According to r2SCAN+rVV10, LaAuSe₂ (No. 205) has a calculated electronic band gap of 2.01 eV. According to PBEsol on HSE06 bands with spin–orbit coupling, GaAl₂N₃ (No. 156) (-2% biaxial strain in the (0001) plane) has a mean mobility of electrons over crystal directions at 300 K of 452.1 cm²/(V s), a mean mobility of electrons parallel to the strained plane at T = 300 K of 427.2 cm²/(V s), an out-of-plane electron mobility at 300 K under in-plane strain of 502.0 cm²/(V s), a directionally averaged hole mobility at 300 K of 30.07 cm²/(V s), a mean mobility of holes parallel to the strained plane at 300 K of 44.45 cm²/(V s) and an out-of-plane hole mobility at 300 K (normal to the strain plane) of 1.318 cm²/(V s). At the LDA level, a two-dimensional crystal of SnBiSbTe₄ (No. 160) (2 layers) shows an energy of cleavage of 0.36 J/m2. According to RPBE, TaWSi₄ (No. 180) (compare: mixture) has a RPBE equilibrium volume of 14.31 A^3/atom and a RPBE formation energy of -0.340 eV/atom. According to r2SCAN, La2O2(CN2) (Fmmm) has a density of 5.18 g/cc, a decomposition energy (negative if stable) of 74 meV per atom and a cohesive energy of 6.64 eV/atom. At the r2SCAN+rVV10 level, Lu2Ni2In (Cmmm) shows a V/N of 18.8 A^3/atom. At the LDA level, Ti₂O₃F₂ (No. 65) (compare: mixture) shows a volume in the local-density approximation of 12.30 A^3/atom and a formation energy in the local density approximation of -3.463 eV/atom. At the r2SCAN level, LiAuSn (P63/mmc) shows a density of 9.23 g/cc, a decomposition energy (negative if stable) of -7 meV per atom and a N(E_F) of 0.26 per eV per atom. According to r2SCAN+rVV10, KAg₅Se (No. 63) has a largest principal plasma frequency of 4.65 eV and a range of the plasma energy ħω_p over all directions (highest minus lowest) of 3.76 eV. At the LDA level, a two-dimensional crystal of Sc₂Te₃ (No. 166) (2 layers) shows an energy of cleavage of 0.25 J/m2. At the r2SCAN level, Cu3FePdO8 (R3m) shows a V/N of 10.9 A^3/atom. At the MACE-MPA-0 (machine-learned potential) level, B2 ScCu (Pm-3m) shows an arithmetic mean of the Voigt and Reuss shear moduli of 42.25 GPa, a Young's modulus E in the Hill approximation of 107.7 GPa, an elastic stiffness constant C11 of 130.6 GPa, an elastic stiffness constant C12 of 53.73 GPa, an elastic stiffness constant C44 of 45.01 GPa and a Voigt-Reuss-Hill Poisson ratio ν_VRH of 0.274. In experiments on SrHfO3 (cubic perovskite, Pm-3m), the band gap is 6.1 eV. According to r2SCANh, tetragonal perovskite SrHfO₃ has a calculated electronic band gap of 5.57 eV. According to r2SCAN+rVV10, Li2MgSnSe4 (I-42m) has a formation energy from the elements of -1.09 eV/atom. At the r2SCAN+rVV10 level, Rb₂W₃Mo₃Te₆ (No. 174) shows a V/N of 27.7 A^3/atom. In experiments on AlN (F-43m), the highest zone-centre phonon is 646 cm⁻¹ (film, infrared spectroscopic ellipsometry). According to PBEsol, wurtzite AlN (No. 186) (-1.2% biaxial strain in the (0001) plane) (remark: without LO-TO splitting) has a top zone-centre optical mode of 724 cm-1. According to the Bethe-Salpeter equation (on r2SCAN's bands), InPS₄ (No. 82) has a BSE binding energy of the lowest singlet exciton of 0.276 eV, a splitting between the lowest singlet and the lowest bright exciton of 42 meV, a total oscillator strength per unit volume of the lowest-energy bright exciton of 0.92 per nm³ and a polarization-maximized oscillator strength of the lowest bright excitonic transition of 2.8 per nm³. At the PBEsol, harmonic level, Zr2Ti2SbAs (I4mm) shows a lowest Γ-point optical phonon frequency (PBEsol, negative if imaginary) of 101 cm-1, a PBEsol wavenumber of the highest mode at q = 0 with no LO-TO correction of 326 cm-1, a lowest phonon frequency at cell-doubling q-points (PBEsol, negative if imaginary) of 50 cm-1, a largest imaginary phonon frequency from PBEsol (shown as negative, 0 if none) of 0 cm-1, a highest phonon frequency calculated with PBEsol of 329 cm-1 and a PBEsol mean phonon frequency ⟨ω⟩ of 189 cm-1. At the r2SCAN+D4 level, AgGaCl₄ (No. 112) shows a V/N of 28.2 A^3/atom. According to r2SCAN+D3(BJ), NbC₂ (No. 191) (on the lattice of NbB2) has a calculated electronic band gap of 0.00 eV. At the r2SCAN level, Tl₂TeO₃ (No. 143) shows an effective hole mass m_h* along the direction of largest mass of 1.37 mₑ, a hole DOS mass of 0.68 mₑ, an energy separation to the next band at the valence band maximum of 1.31 eV and a minimum splitting between the top two valence bands near the VBM of 1.18 eV. At the HSE06@PBE level, defect chalcopyrite HgGa₂Te₄ shows a calculated electronic band gap of 1.42 eV. Experimentally, WOCl3 (phase not stated) has a formation enthalpy of -694.1 kJ/mol (single crystal). According to r2SCAN, WOCl₃ (No. 113) has a formation energy from the elements of -1.44 eV/atom. According to PBE, MgAuIn (P-62m) has a net magnetization of 0.00 Bohr magnetons per atom. At the PBE level, BaTaF₇ (No. 146) shows a density of 5.54 g/cc, a decomposition energy (negative if stable) of 21 meV per atom and a cohesive energy of 5.54 eV/atom. According to HSE06, Bi6O13 (Imm2) has a calculated electronic band gap of 1.88 eV. At the PBEsol level, TaMoN (No. 160) shows a Debye temperature from elastic wave velocities of 368.9 K. According to r2SCAN, TlNbOBr₄ (No. 75) has a density of 5.01 g/cc, a decomposition energy (negative if stable) of 32 meV per atom and a cohesive energy of 3.78 eV/atom. At the PET-OMat-S (machine-learned potential) level, GaIn₂As₂Sb (No. 119) shows a V/N of 29.8 A^3/atom. At the r2SCAN level, Na₂SrCdSb₂ (No. 31) shows a density of 4.60 g/cc and a cohesive energy of 2.42 eV/atom. At the r2SCAN+rVV10 level, ThBiAs (P4/nmm) shows a density of 10.26 g/cc, a decomposition energy (negative if stable) of 36 meV per atom, a cohesive energy of 5.04 eV/atom and a N(E_F) of 0.24 per eV per atom. In the lab, unstrained ZnSe (F-43m) shows a bulk modulus of 59.5 GPa. According to PBEsol, zinc-blende ZnSe (+2% biaxial strain in the (111) plane) has a bulk modulus of 58 GPa.